DFT results

At the r²SCAN+D3(BJ) level, C12H11Cl3CoN6 in P-1 (at 1 GPa) (remark: without LO-TO splitting) shows an ω_max(Γ) of 3409 1/cm. According to MACE-MPA-0 (machine-learned potential), CaBi2HfO6 in R3 ((0001) biaxial strain, ε = -1.2%) (remark: without LO-TO splitting) has an ω_max(Γ) of 627 1/cm. At the DFT-r2SCAN level, wurtzite InAs in P63mc (uniaxial strain ε = -0.8% along [0001]) (remark: without LO-TO splitting) shows an ω_max(Γ) of 213 1/cm. Experimentally, InAs (P63mc) has a highest zone-centre phonon of 217.2 cm⁻¹ (nanostructure, 78 K, Raman scattering). According to MACE-MPA-0 (machine-learned potential), LaRuNiGa2 in P4/nmm (remark: without LO-TO splitting) has an ω_max(Γ) of 214 1/cm. At the DFT-r2SCAN level, Mg3Zn3S2Se4 in Cm (using the Cd3Zn3S2Se4 cell parameters) (remark: without LO-TO splitting) shows an ω_max(Γ) of 328 1/cm. At the r²SCAN+rVV10 level, C6H12MnN8O2 in C2/c (remark: without LO-TO splitting) shows an ω_max(Γ) of 3354 1/cm. According to AM05, wurtzite ZnS in P63mc (remark: without LO-TO splitting) has an ω_max(Γ) of 334 1/cm. In the lab, ZnS (F-43m) shows a highest zone-centre phonon of 276.9 cm⁻¹ (inelastic neutron scattering at room temperature). At the DFT (LDA) level, HfTe in I41md (remark: without LO-TO splitting) shows an ω_max(Γ) of 191 1/cm. At the r²SCAN+U level, β-NiNb2O6 (remark: without LO-TO splitting) shows an ω_max(Γ) of 867 1/cm. Measurements on NiNb2O6 (columbite, orthorhombic, Pbcn) find a highest zone-centre phonon of 882 cm⁻¹ (powder, 300 K, micro-Raman). At the DFT-PBEsol level, Ga3Al2N2As3 in R3m (remark: without LO-TO splitting) shows an ω_max(Γ) of 673 1/cm. At the DFT-PBEsol level, ZrTi3Si4 in Pm (remark: without LO-TO splitting) shows an ω_max(Γ) of 448 1/cm. According to DFT-r2SCAN, Na4Mg3H10 in I4/mmm (remark: has imaginary modes; without LO-TO splitting) has an ω_max(Γ) of 1513 1/cm. At the EAM (force field) level, PtNi3Al6 in P3m1 (remark: without LO-TO splitting) shows an ω_max(Γ) of 340 1/cm. According to PET-OMat-S (machine-learned potential), TiTa4Co5 in P4/mmm (remark: without LO-TO splitting) has an ω_max(Γ) of 268 1/cm. At the PET-MAD-S 1.6 (machine-learned potential) level, LaGaSe2 in P21 (remark: without LO-TO splitting) shows an ω_max(Γ) of 208 1/cm. According to DFT-r2SCAN, Sr2Re6S11 in R-3c (remark: without LO-TO splitting) has an ω_max(Γ) of 445 1/cm.